Simulation summary

defect chalcopyrite Al₂HgSe₄ by PET-OMAD-S (machine-learned potential) -> coefficient of linear expansion at 300 K averaged over the three principal axes 8.495 10⁻⁶/K, Grüneisen parameter at 300 K 0.596, heat capacity at 300 K under constant pressure 161.84 J/(mol K), entropy (298.15 K) 258.09 J/(mol K)
orthorhombic InAuCo (space group Imma) by PBEsol+DMFT -> Sommerfeld constant 13.425 mJ/(mol K²)
monoclinic SnSbP (space group C2/m) by r2SCAN+rVV10 -> energy above the ground-state hull 89 meV atom⁻¹, cohesion energy 3.22 eV atom⁻¹, density of states at the Fermi level 0.25 per eV per atom, bare Sommerfeld coefficient 1.77 mJ/(mol K²), D_calc 5.81 g/cc, formation energy E_f calculated with spin–orbit coupling (SOC) 0.050 eV atom⁻¹
orthorhombic AlMgLa₂Se₅ (space group Cmc2₁) by r2SCAN+rVV10 -> energy above the ground-state hull 86 meV atom⁻¹, cohesion energy 4.83 eV atom⁻¹, density of states at the Fermi level 0.20 per eV per atom, bare Sommerfeld coefficient 4.23 mJ/(mol K²), D_calc 5.44 g/cc
Ni3Zn2P (space group R-3m) by r²SCAN -> energy above the ground-state hull 45 meV atom⁻¹, cohesion energy 3.71 eV atom⁻¹, density of states at the Fermi level 0.55 per eV per atom, bare Sommerfeld coefficient 7.86 mJ/(mol K²), D_calc 7.92 g/cc
orthorhombic GaScS₃ (space group Pnma) by r²SCAN -> molar heat capacity at constant volume at 50 K 23.0 J/(mol K), molar heat capacity at constant volume at 100 K 58.5 J/(mol K), molar heat capacity at constant volume at 200 K 97.5 J/(mol K), molar heat capacity at constant volume at 298 K 111.0 J/(mol K), molar heat capacity at constant volume at 600 K 121.0 J/(mol K), molar heat capacity at constant volume at 1000 K 123.5 J/(mol K)
CaMg2Cu9 (space group R-3m) by r²SCAN -> energy above the ground-state hull 0.0 meV atom⁻¹, cohesion energy 3.50 eV atom⁻¹, density of states at the Fermi level 0.30 per eV per atom, bare Sommerfeld coefficient 8.4 mJ/(mol K²), D_calc 6.37 g/cc
monoclinic Co₃Er₂Si₅ (space group C2/c) by r²SCAN -> energy above the ground-state hull 0.0 meV atom⁻¹, density of states at the Fermi level 0.37 per eV per atom, bare Sommerfeld coefficient 8.8 mJ/(mol K²), D_calc 7.54 g/cc, net moment of the non-4f electrons 0.66 μB per formula unit
rhombohedral CuPt₄ (space group R-3m) by r²SCAN -> energy above the ground-state hull 50 meV atom⁻¹, cohesion energy 5.39 eV atom⁻¹, density of states at the Fermi level 1.20 per eV per atom, bare Sommerfeld coefficient 14.15 mJ/(mol K²), D_calc 19.14 g/cc, formation energy E_f calculated with spin–orbit coupling (SOC) -0.064 eV atom⁻¹
Ti6CoS2 (space group P-62m) by PBEsol+DMFT -> Sommerfeld constant 16.074 mJ/(mol K²)
YRu3B2 (space group P6/mmm) by r²SCAN -> superconducting gap Δ 0.52 meV, relative spread of SC gap values 110 %, λL 56 nm, SC coherence length (ξ) 100 nm, phonon-enhanced Sommerfeld coefficient 14 mJ/(K² mol of formula units), Fermi-level density of states g(EF) summed over spin 0.58 per eV per atom; vs measured: Sommerfeld coefficient 14.88 mJ/(mol K²) (at a low temperature, from the heat capacity, on a polycrystal)
tetragonal Pt₂PdPu (space group P4/mmm) by r²SCAN -> energy above the ground-state hull 0.0 meV atom⁻¹, cohesion energy 5.54 eV atom⁻¹, density of states at the Fermi level 0.65 per eV per atom, bare Sommerfeld coefficient 6.12 mJ/(mol K²), D_calc 17.42 g/cc, formation energy E_f calculated with spin–orbit coupling (SOC) -0.867 eV atom⁻¹
orthorhombic ordered MnBr₀.₅Cl₂.₅ (space group Amm2) by r2SCAN+U+rVV10 -> energy above the ground-state hull 140 meV atom⁻¹, density of states at the Fermi level 0.59 per eV per atom, bare Sommerfeld coefficient 5.56 mJ/(mol K²), D_calc 3.15 g/cc
cubic PtFeTaTi (space group F-43m), keeping the TiTaFeCo lattice by PBEsol+DMFT -> Sommerfeld constant 29.432 mJ/(mol K²)
monoclinic Cu₂Pt₅Pd₄ (space group C2/m) by r²SCAN -> energy above the ground-state hull 20 meV atom⁻¹, cohesion energy 4.86 eV atom⁻¹, density of states at the Fermi level 1.18 per eV per atom, bare Sommerfeld coefficient 30.5 mJ/(mol K²), D_calc 15.89 g/cc, formation energy E_f calculated with spin–orbit coupling (SOC) -0.079 eV atom⁻¹
orthorhombic Ru₃Co₃Ta₂ (space group Pmmm) by r²SCAN -> energy above the ground-state hull 101 meV atom⁻¹, cohesion energy 6.28 eV atom⁻¹, density of states at the Fermi level 0.83 per eV per atom, bare Sommerfeld coefficient 15.68 mJ/(mol K²), D_calc 12.97 g/cc, formation energy E_f calculated with spin–orbit coupling (SOC) -0.156 eV atom⁻¹
hexagonal NbZrB₄ (space group P6/mmm) by r²SCAN -> energy above the ground-state hull 0.0 meV atom⁻¹, cohesion energy 7.06 eV atom⁻¹, density of states at the Fermi level 0.23 per eV per atom, bare Sommerfeld coefficient 3.18 mJ/(mol K²), D_calc 6.47 g/cc
orthorhombic Rh₅Ta₂Ti (space group Pbam) by r²SCAN -> energy above the ground-state hull 11 meV atom⁻¹, cohesion energy 6.65 eV atom⁻¹, density of states at the Fermi level 0.72 per eV per atom, bare Sommerfeld coefficient 13.60 mJ/(mol K²), D_calc 12.85 g/cc, formation energy E_f calculated with spin–orbit coupling (SOC) -0.677 eV atom⁻¹
rhombohedral Al₆AuLa₂Si₄ (space group R-3m) by r²SCAN -> energy above the ground-state hull 0.0 meV atom⁻¹, cohesion energy 4.44 eV atom⁻¹, density of states at the Fermi level 0.27 per eV per atom, bare Sommerfeld coefficient 8.2 mJ/(mol K²), D_calc 4.57 g/cc, formation energy E_f calculated with spin–orbit coupling (SOC) -0.485 eV atom⁻¹
LiScSiO4 (space group Pnma) by r²SCAN -> molar heat capacity at constant volume at 50 K 8.4 J/(mol K), molar heat capacity at constant volume at 100 K 39.2 J/(mol K), molar heat capacity at constant volume at 200 K 91.0 J/(mol K), molar heat capacity at constant volume at 298 K 120.4 J/(mol K), molar heat capacity at constant volume at 600 K 155.4 J/(mol K), molar heat capacity at constant volume at 1000 K 167.3 J/(mol K)
rhombohedral ScGe₆Te₂ (space group R-3m) by r2SCAN+rVV10, harmonic, at constant volume -> molar heat capacity at constant volume at 298 K (harmonic, r²SCAN) 209.7 J/(mol K)
hexagonal Ni₃MgB₂ (space group P6₄22) by r²SCAN -> molar heat capacity at constant volume at 50 K 12.0 J/(mol K), molar heat capacity at constant volume at 100 K 48.0 J/(mol K), molar heat capacity at constant volume at 200 K 96.0 J/(mol K), molar heat capacity at constant volume at 298 K 118.8 J/(mol K), molar heat capacity at constant volume at 600 K 140.4 J/(mol K), molar heat capacity at constant volume at 1000 K 146.4 J/(mol K)
rocksalt NbC (space group Fm-3m) by PBEsol+DMFT -> Sommerfeld constant 1.826 mJ/(mol K²); vs measured: Sommerfeld coefficient 3 mJ/(mol K²) (from the normal state's heat capacity, on a pressed powder)
Ru2AlSi (space group Fm-3m), -0.5% uniaxial strain along [110] by PBEsol+DMFT -> Sommerfeld constant 4.244 mJ/(mol K²)